Calculated properties

HSE06 predicts that ordered ZnSe0.25S0.25Te0.5 [Aem2, no. 39] has an atomic volume of 25.0 Å3/atom.
r2SCAN gives Mn6Ge [C2/m] an atomic volume of 14.1 Å3/atom.
r2SCAN predicts that Zn2SrO3 [Immm, no. 71] has an atomic volume of 12.3 Å3/atom.
r2SCAN predicts that NbSnBi [Fddd] has an atomic volume of 23.4 Å3/atom.
r2SCAN+D3(BJ) gives strontium metavanadate (SrV2O6) [C2/m, no. 12] ((010) in-plane biaxial strain of +1.6%) an atomic volume of 13.2 Å3/atom. As measured, unstrained SrV2O6 (Pnma) has a volume of 12.49 Å³/atom (diffraction).
r2SCAN predicts that InPt2Sc2 [P4/mbm, no. 127] has an atomic volume of 19.0 Å3/atom.
r2SCAN predicts that AlCu6Mg [Amm2, no. 38] has an atomic volume of 12.5 Å3/atom.
r2SCAN predicts that IrRhCa2Si2 [Ibam, no. 72] has an atomic volume of 19.6 Å3/atom.
optB88-vdW gives Ga2CuV [P4/mmm, no. 123] an atomic volume of 13.9 Å3/atom.
PBEsol gives InTa3 [P4/mmm, no. 123] an atomic volume of 18.4 Å3/atom.
r2SCAN predicts that BiPd2Mg8 [C2/m, no. 12] has an atomic volume of 21.0 Å3/atom.
LDA predicts that Ag2MgSiTe4 [I-4, no. 82] has an atomic volume of 29.5 Å3/atom.
LDA predicts that NiSc [R-3m, no. 166] has an atomic volume of 14.6 Å3/atom. In the lab, NiSc (Pm-3m) shows a volume of 15.94 Å³/atom (diffraction).
HSEsol predicts that ordered CdSe0.75S0.25 [Pmn21, no. 31] has an atomic volume of 27.1 Å3/atom.
r2SCAN predicts that ZrCuNaSe3 [Pnma, no. 62] has an atomic volume of 22.5 Å3/atom.
PET-OMat-S (machine-learned potential) gives ZnNa4AsP [R3m, no. 160] an atomic volume of 26.3 Å3/atom.